Simulation summary

- InTlK2Sb2 in #8: DFT-PBEsol Hill shear modulus 6.72 GPa, modulus of elasticity (Hill average) 18.13 GPa, VRH Poisson's ratio 0.348, vL (polycrystal) 2.425 km/s, transverse elastic wave velocity in the polycrystal 1.172 km/s, θD from elastic constants 118.5 K
- Bi2GeSe4 in R3m: HSE06 + spin-orbit coupling Seebeck coefficient α at 300 K without doping 57 μV K⁻¹, Seebeck coefficient α at 600 K without doping 28 μV K⁻¹, Seebeck coefficient α at 900 K without doping 2 μV K⁻¹
- AlGaZnO4 in #74, at 300 K: DFT-r2SCAN frequency below which phonons contribute 50% of κL 82 1/cm, frequency below which phonons contribute 90% of κL 222 1/cm
- Hf2NbV5S12 in P1, +2.4% biaxial strain in the (001) plane: DFT-PBEsol E(ε) − E(0) 9.480 meV per atom, mean biaxial stress (tension positive) 3.207 GPa
- LaScGa3 in Cmcm: DFT-r2SCAN L* (CIELAB colour) 74, CIELAB a* 2, CIELAB b* 1, chroma (C*ab) 3
- Al4CrLa in #51: DFT-r2SCAN electric field gradient Vzz at La -2.44 ×10²¹ V/m², EFG asymmetry parameter η at the La site 0.42, La NQCC (absolute value) 12.1 MHz, highest ν_NQR(La) 2.56 MHz, electric field gradient Vzz at Cr 2.63 ×10²¹ V/m², EFG asymmetry parameter η at the Cr site 0.17
- barium trisulfide in #41: DD-RSH-CAM calculated min. direct gap 2.924 eV [experiment: BaS3 (P-421m): optical gap 2.6 eV (give or take 0.1, at room temperature, from a Tauc plot of transmittance, on a polycrystalline film)]
- LaRbCl4 in #62: r²SCAN+rVV10 La NQCC (absolute value) 15.1 MHz, highest ν_NQR(La) 3.00 MHz
- Ni4Sr8O15 in #47: DFT-r2SCAN mean atomic volume 13.1 Å³/atom
- potassium dimolybdate in #15: DFT-HSE06 calculated smallest direct gap 5.64 eV, D_calc 3.06 g/cm³, energy above the convex hull of competing phases -3 meV per atom
- TiGe in #62: DFT-r2SCAN unscreened Drude ħω_p 2.16 eV, minimum unscreened plasma energy over polarizations 2.09 eV, lowest-energy plasmon 18.43 eV, solar absorptivity of the opaque material 46 %, luminous transmittance of a 10 nm thick film 29 %, hyperbolic bandwidth 0.00 eV
- AgCu7 in #225: DFT-r2SCAN reflectance at 450 nm 58 %, reflectance at 550 nm 67 %, reflectance at 633 nm 72 %, reflectance at 650 nm 75 %
- In3Au2Cs in #166: DFT-r2SCAN shear modulus G 14 GPa, elastic modulus 37 GPa
- In6P3Sb2As in #12: DFT-HSE06 DOS near EF (about ±0.4 eV) 0.363 states/eV per atom, excess enthalpy over a mechanical mixture of C2/m In2PSb and C2/m In2PAs 7.169 meV per atom
- Cu2LiKBr4 in #23: PET-OMAD-S (machine-learned potential) lowest zone-center optical phonon frequency (negative if imaginary) 22.26 1/cm
- PuRbS4 in #125: DFT-r2SCAN hull distance 54 meV per atom, E_coh 3.96 eV atom⁻¹, D_calc 5.03 g/cm³, spin-orbit-corrected formation energy per atom -1.313 eV atom⁻¹
- CrS2 in Pa-3: MACE-MPA-0 (machine-learned potential) lowest zone-center optical phonon frequency (negative if imaginary) 135.0 1/cm
- ZnRuZr2 in #123: PET-MAD-S 1.6 (machine-learned potential) lowest zone-center optical phonon frequency (negative if imaginary) 96.24 1/cm
- BaAu4In2Ga in R-3m: DFT-r2SCAN hyperbolic bandwidth 0.00 eV, mean imaginary dielectric constant ε₂ due to interband transitions at wavelengths of 800 to 2500 nm 45
- Pt3Ga on c-BN(001): r²SCAN with HSE06 band edges (remark: this method failed its lab check) n-type SBH 2.22 eV, p-type SBH 3.56 eV
- ThSiS in #139: DFT-r2SCAN electric field gradient Vzz at S -1.75 ×10²¹ V/m², EFG asymmetry parameter η at the S site 0.00, S NQCC (absolute value) 2.94 MHz, highest ν_NQR(S) 1.47 MHz
- Ga2TeSe2 in #109: r²SCAN+rVV10 E_f -0.60 eV atom⁻¹
- Ca2P2Se6 in #148, at 600 K: r²SCAN+rVV10 lattice thermal conductivity along the a axis within a single 100 nm grain 1.3 W/mK, lattice thermal conductivity κL of an individual 100 nm crystallite along the b axis 1.3 W/mK, κL along c in a single 100 nm grain 0.30 W/mK
- AgRhF6 in P-1: DFT-r2SCAN me* (19° from [101]) 1.3 m_e, electron effective mass at 25° from the a axis 2.5 m_e, electron effective mass at 11° from the normal to the ac plane 7.8 m_e
- amorphous Sn55Mg29In16 oxide: DFT-r2SCAN (remark: a learned potential made the glass) zero-frequency dielectric constant 13.420
- Al2Sr5Si2N8 in #60: DFT-r2SCAN calculated band gap Eg 3.01 eV
- Ag2ZnGeSe4 in I-4, electrons: r²SCAN + spin-orbit coupling (remark: The undoped crystal's own electrons and holes change the coefficient by 10 μV/K or more up to 10¹⁸ per cm³ at 900 K, and the second set's often at heavier doping and lower temperature too. Those values hang on the gap, and on giving electrons and holes the same relaxation time. r2SCAN usually makes a gap too narrow. HSE06 gives these bands a gap of 1.23 eV) thermopower at 600 K for a doping level of 1e+18 cm⁻³ -295 μV K⁻¹, thermopower at 600 K for a doping level of 1e+19 cm⁻³ -129 μV K⁻¹, thermopower at 600 K for a doping level of 1e+20 cm⁻³ -48 μV K⁻¹
- PtLaRbO3 in #12: DFT-r2SCAN CBM effective mass 0.42 m_e
- OsKONCl5 in #11: r²SCAN+rVV10 calculated smallest direct gap 1.09 eV, calculated SOC-corrected band gap 1.01 eV
- P4/mmm CoPt(100) on F-43m InSb(110): r²SCAN+rVV10 (remark: this method failed a lab check: work of separation) ideal work of separation 2.69 J/m2
- C6H14O9 in C2/c: r²SCAN+rVV10 E_f -0.41 eV atom⁻¹
- MoWSeTe3 in #31, two-dimensional crystal, 2 layers: r²SCAN+rVV10 (remark: doubtful) surface electron affinity 4.28 eV